| composition | unit cell volume [Å³], experimental |
|---|---|
| SrGd2Al2O7 (alloy, I4/mmm, 24 atoms per cell, X-ray Rietveld refinement) | 272 |
| Cs2SnAu2S4 (Fddd, Z = 8, diffraction) | 2160 |
| NaClO3 (G0_1 (NaClO3 type), P213, Z = 4, diffraction) | 285 |
| C7H8N2OS2 (P-1, Z = 2, 294 K, diffraction) | 459 |
| HfNbP (Pnma, Z = 4, Guinier X-ray powder diffraction) | 200 |
| La7Ir3 (hexagonal Th7Fe3 type, P63mc, 20 atoms per cell, diffraction) | 587 |
| Ti2TlC (Cr2AlC type (H-phase), P63/mmc, Z = 2) | 121 |
| H6PdC6N2Cl2O (P21/c, Z = 4, 200 K, diffraction) | 882 |
| CsIO3 (Pm-3m, Z = 1, diffraction) | 101 |
| Al2O3 (Pna21, 40 atoms per cell, diffraction) | 361 |
| Np3Se4 (I-43d, 28 atoms per cell, diffraction) | 688 |
| TlPbI3 (Cmcm, 20 atoms per cell, diffraction) | 816 |
| Ba2ScIrO6 (Fm-3m, 40 atoms per cell, powder, 295 K, combined synchrotron X-ray and neutron Rietveld refinement) | 540 |
| LiMnO4(H2O)3 (LiClO4.3H2O type, P63mc, 30 atoms per cell) | 282 |
| Sr2CoMoO6 (I4/m, Z = 2, 295 K, neutron powder diffraction) | 246 |
| PrIO (P4/nmm, 6 atoms per cell) | 153 |